DFT-r2SCAN gives HfTi5Ga6 (Immm, no. 71) an abs. cross section per particle volume (small sphere in water, 400–700 nm) of 14 μm²/μm³ and an abs. cross section per particle volume (small sphere in water, 700–1350 nm) of 6.5 μm²/μm³. DFT-r2SCAN gives LiZn5Ti12O30 (Amm2, no. 38) (remark: the magnetic order is undecided) a highest magnetic moment on any atom of 0.08 Bohr magnetons, a spontaneous magnetization of 0.02 T, a spin polarization ratio at the Fermi energy (absolute value) of 85 % and a ferromagnetic stabilization energy relative to the lowest competing magnetic order of 3 meV per magnetic atom. DFT-r2SCAN predicts that CdPtF6 (R-3, no. 148) (remark: doubtful: two programs disagree under PBEsol) has a lattice parameter along the a axis of 5.105 Å. In experiments on it, a = 5.116 Å (single crystal, X-ray diffraction). DFT-HSE06 predicts that Cd3MgZn2Se5Te (Cm) has an average bond length from Zn to its 4 closest atoms of 2.559 Å and an average bond length from Mg to its 4 closest atoms of 2.593 Å. r²SCAN+rVV10 predicts that F-43m CuCl(100)/F-43m GaP(100), fit 2 (remark: this method missed its lab check) has a valence band offset Ev(CuCl) − Ev(GaP) of 0.99 eV and a conduction band offset Ec(CuCl) − Ec(GaP) of 0.11 eV. r²SCAN+D3(BJ) gives InTe2 (Pa-3, no. 205) a formation energy of -0.2 eV atom⁻¹. DFT-r2SCAN predicts that rubidium dodecahydro-closo-dodecaborate (Fm-3, no. 202) (at 300 K) has a 3rd-order/2nd-order force ratio in percent for thermal displacements with classical statistics of 16. DFT-r2SCAN gives the complex formed by an oxygen-for-carbon substitution and the silicon vacancy in 4H-silicon carbide (remark: v_Si can rearrange into a lower defect) an association energy for O(C)^2+ + V(Si)^1- -> (O(C)-V(Si))^1+ (positive means attraction) of 3.37 eV, an association energy for O(C)^1+ + V(Si)^1- -> (O(C)-V(Si))^0 (positive means attraction) of 4.45 eV, an association energy for O(C)^0 + V(Si)^1- -> (O(C)-V(Si))^1- (positive means attraction) of 4.80 eV and an association energy for O(C)^0 + V(Si)^2- -> (O(C)-V(Si))^2- (positive means attraction) of 4.85 eV. DFT-r2SCAN gives YScCu2O2Se2 (P4mm, no. 99) (remark: doubtful) a directional harmonic mean hole mass ⟨1/mh*⟩⁻¹ of 0.640 mₑ. DFT-r2SCAN predicts that CoRhTe4 (P21/c) has an atomic volume of 23 Å³ per atom. r²SCAN + SOC predicts that ZnCrF6 (R-3) has an orbital magnetic moment of chromium with spins along c of -0.023 Bohr magnetons and an orbital magnetic moment of chromium with spins along the a axis of -0.047 Bohr magnetons. DFT (LDA) predicts that ordered Mg0.25Cd0.5Hg0.25Se (I-42m, no. 121) has an atomic volume of 27 Å³ per atom.